Computed values

* Ca3H3Cl in P4/nmm: DFT-r2SCAN density 1.97 g cm⁻³, atomisation energy per atom 3.10 eV per atom
* D019 Fe3Ga in P63/mmc, spins up-up-down: DFT-r2SCAN DOS within ~0.2 eV of EF 0.915 states/eV per atom, spin polarization P close to the Fermi level 20.51 %, largest local spin magnetic moment μ_spin 2.493 Bohr magnetons [measured: Fe3Ga (Fm-3m): ordered moment = 1.7 μB (for Fe)]
* SrCuZn in C2/m: DFT-r2SCAN volume per atom 22.6 A^3/atom
* Mo2SeS3 in P3m1: r²SCAN+rVV10 (remark: without LO-TO splitting) maximum zone-center phonon frequency (no LO-TO splitting) 466 cm^-1
* demicheleite-(Br) (bismuth sulfobromide), at 300 K: r²SCAN+rVV10 κph ∥ a 0.57 W m-1 K-1, b-axis lattice thermal conductivity 2.3 W m-1 K-1, c-axis phonon thermal conductivity kph 0.66 W m-1 K-1
* HfTaOs4Al2 in P4/mmm, (312) surface: DFT-r2SCAN vacuum work function 4.32 eV
* Au2Ag2SnSb in I4mm: DFT-r2SCAN density 11.45 g cm⁻³, nearest-neighbor distance averaged over all atoms 2.802 Å, lattice parameter a 4.169 Å, c-axis lattice parameter 14.18 Å, average nearest-neighbor distance at the 12-coordinate Ag site 2.987 Å
* Fe2Ni5Zn in I4/mmm: DFT-r2SCAN iron site moment 2.96 Bohr magnetons, zinc site moment -0.04 Bohr magnetons